Calculated properties

Br5 Cl1 Hf1 K2 (I4mm) was studied in r²SCAN+rVV10, where its mean Bader basin volume (K) equals 23.6 Å³, its mean Bader basin volume (Hf) equals 12.1 Å³, its mean Bader basin volume (Br) equals 37.6 Å³ and its mean Bader basin volume (Cl) equals 33.1 Å³. Within r2SCAN, Al1 Ba2 Mg1 (Cmcm) is found to have a magnetisation of 0.036 T and a spin polarisation at Fermi level of 19 %. Ta3Cr3Ge2 (R32) was studied in r²SCAN-L, where its calculated band gap equals 0.0 eV. Within r²SCAN+rVV10, Na1 Np1 Te3 Tl1 (P21/m) is found to have an electron density of states mass of 9.9 m_e, an effective density of conduction states at 300 K of 7.8e+20 per cm³, a distance to the next conduction band of its spin of 0.00 eV, a hole mass of 1.2 m_e, a hole density of states mass of 2.0 m_e and an effective density of valence states at 300 K of 7.3e+19 per cm³. A Te-on-Ba antisite (Te_Ba) in Ba1 O9 Te1 W2 (P21) was studied in DD-RSH-CAM, where its transition level above valence band (+4/+2) equals 1.57 eV, its transition level below conduction band (+4/+2) equals 4.20 eV, its transition level above valence band (+2/+1) equals 3.18 eV, its transition level below conduction band (+2/+1) equals 2.59 eV, its transition level above valence band (+1/0) equals 4.16 eV and its transition level below conduction band (+1/0) equals 1.61 eV. Within r2SCAN, Hf2 N4 Ni1 Sr1 (Cmcm) is found to have a states at the Fermi level of 0.12 per eV per atom. Br1 Mn1 Sb1 Se2 (Pnma) (for T = 300 K) was studied in r²SCAN+rVV10, where its frequency below which heat is carried (50%) equals 31 cm-1 and its frequency below which heat is carried (90%) equals 92 cm-1. Within r2SCAN, Sr 3d core-level photoemission in Al2 Ge2 Sr1 (P-3m1) (reference: strontium, in space group 225) is found to have a binding energy from the Fermi level of 133.52 eV, a binding energy shift of -0.68 eV, an initial state part of the shift of -1.12 eV and a screening part of the shift of 0.44 eV. Fe1 Mg1 O3 (R-3) was studied in r²SCAN+U, where its electron density of states mass equals 14 m_e, its effective density of conduction states at 300 K equals 1.3e+21 per cm³, its distance to the next conduction band of its spin equals 0.00 eV, its hole mass equals 12 m_e, its hole density of states mass equals 14 m_e and its effective density of valence states at 300 K equals 1.4e+21 per cm³. Ge2 Rh1 Ru1 Y1 (I-4m2) was studied in r2SCAN, where its unscreened plasma energy of free electrons equals 4.74 eV, its least unscreened plasma energy over polarisations equals 3.98 eV, its lowest plasmon equals 15.29 eV, its sunlight absorbed by an opaque piece equals 48 %, its daylight through a 10 nm film equals 30 % and its width of hyperbolic range equals 0.00 eV. Within PBEsol, GaGeO3 (P-31m) (-2.4% uniaxial strain along [11-20]) is found to have a volume of 12 Å³ per atom. Within PBEsol on HSE06 bands with spin–orbit coupling, positive charge carriers (holes) in As2 Ge1 Mg1 (I-42d) is found to have a density of states mass of all valleys at 300 K of 0.34 m_e, an effective density of states at 300 K of 0.50 ×10¹⁹ per cm³, a modelled Seebeck coefficient at 1e18 per cm3 at 300 K of 310 μV/K, a modelled highest power factor at 300 K of 13 μW/(cm K²), an electronic permittivity of 9.80 and a static permittivity of 12.0. Within r2SCAN, potarite (PdHg) (P4/mmm) ([100]–[001] shear strain: +4.5%) is found to have a density of states within about 0.2 eV of the Fermi level of 0.259 states/eV per atom, a mean Fermi velocity of 10.24 10⁵ m/s, an energy relative to the unstrained cell of 6.816 meV/atom and a shear stress of 2.535 GPa. Ba1 Ge1 Pd1 Si2 (I4mm) was studied in r2SCAN, where its interband ε2 (3 eV) equals 16 and its interband ε2 (5 eV) equals 7.6. The (111) face of tetragonal Fe2B (I4/mcm) was studied in r2SCAN, where its work function equals 4.3 eV. Experimentally, Fe2B (I4/mcm) has a work function of 3.3 eV. Within r2SCAN, TaCrGe (P-62m) is found to have a nearest neighbours (Cr–Ge) of 2.46 Å and a nearest neighbours (Ta–Ge) of 2.70 Å. Within r2SCAN, Al1 Ga1 Mg1 O4 (P4122) (for T = 600 K) is found to have a lattice thermal conductivity of 12 W/(m K), an isotopically pure lattice thermal conductivity of 12 W/(m K), a lattice thermal conductivity in 100 nm grains of 6.6 W/(m K), a lattice thermal diffusivity of 3.1 mm²/s, an isochoric heat capacity of 3.85 MJ/(m³ K) and a heat capacity weighted anharmonic linewidth percent of frequency of 2.0. Within r2SCAN, the (13-41) surface of W7Mo (R-3m) is found to have a work function of 4.3 eV. Within HSE06, NaAm(CO3)2 (Pmc21) is found to have a calculated band gap of 3.2 eV. Ge1 P4 Sn1 Zn2 (I-4) (for T = 300 K) was studied in r2SCAN, where its median free path (heat carriers) equals 430 nm, its median speed (heat carriers) equals 2.9 km/s and its median lifetime (heat carriers) equals 130 ps. Within r2SCAN, 99Ru Mössbauer spectroscopy of Pd1 Ru1 Y2 (P4/mmm) is found to have an isomer shift against Ru metal (Ru) of -0.15 mm/s, a quadrupole coupling (Ru) of -0.43 mm/s, a field gradient Vzz (Ru) of -5.60 ×10²¹ V/m² and a field gradient's asymmetry (Ru) of 0.00. Within r2SCAN, Ni2 V1 (Cmcm) is found to have a bulk modulus of 223 GPa. Within r2SCAN, the (010) face of Mg3 Se1 Te2 (Cc) (20.0-Å-thick slab) is found to have a surface ionization energy of 6.0 eV. the BaF2 (111)/Ti (0001) interface was studied in r²SCAN+rVV10, where its spacing equals 1.53 Å. Within r2SCAN, C2 In1 Ti4 Zn1 (P-6m2) is found to have a unscreened plasma energy of free electrons of 3.87 eV, a least unscreened plasma energy over polarisations of 1.60 eV, a lowest plasmon of 15.24 eV, a sunlight absorbed by an opaque piece of 48 %, a daylight through a 10 nm film of 27 % and a width of hyperbolic range of 0.00 eV. Within HSEsol, As1 Bi3 Te6 (R3m) is found to have a calculated smallest direct gap of 0.573 eV. Within r²SCAN+rVV10, Br6 K2 Os1 (C2/m) is found to have a volume of 30 Å³ per atom. In the lab, Br6 K2 Os1 (Fm-3m) shows a volume of 30.35 Å³/atom (diffraction). Within r2SCAN, Co1 Ir1 V1 Zn1 (F-43m) is found to have a plasma frequency of 2.38 eV, a rms Fermi velocity of 2.65 ×10⁵ m/s and a resistivity times mean free path of 23.9 ×10⁻¹⁶ Ω m². Within r²SCAN+U, Ag1 Ni1 O8 S2 (C2/m) is found to have a field gradient Vzz (Ag) of 12.7 ×10²¹ V/m², a field gradient's asymmetry (Ag) of 0.42, a field gradient Vzz (Ni) of -1.89 ×10²¹ V/m², a field gradient's asymmetry (Ni) of 0.57, a quadrupole coupling size (Ni) of 7.42 MHz and a highest NQR line (Ni) of 3.90 MHz. HfZr2C2 (Immm) was studied in r2SCAN, where its interband ε2 (0.5 eV) equals 26, its interband ε2 (0.75 eV) equals 19, its interband ε2 (1 eV) equals 17, its interband ε2 (1.25 eV) equals 15, its interband ε2 (1.5 eV) equals 15 and its interband ε2 (2 eV) equals 14. Au5 Ca6 Ga1 (Immm) was studied in r2SCAN, where its unscreened plasma energy of free electrons equals 5.42 eV, its least unscreened plasma energy over polarisations equals 4.68 eV, its lowest plasmon equals 10.88 eV, its plasmonic quality −ε1/ε2 at 633 nm equals 2.3, its sunlight absorbed by an opaque piece equals 27 % and its daylight through a 10 nm film equals 66 %. Within HSE06, a (001)-oriented film of Ir2 Ni1 (~12 Å thick ({110} of the parent cubic lattice), outermost Ir replaced by Cu) is found to have a calculated band gap of 0.0 eV.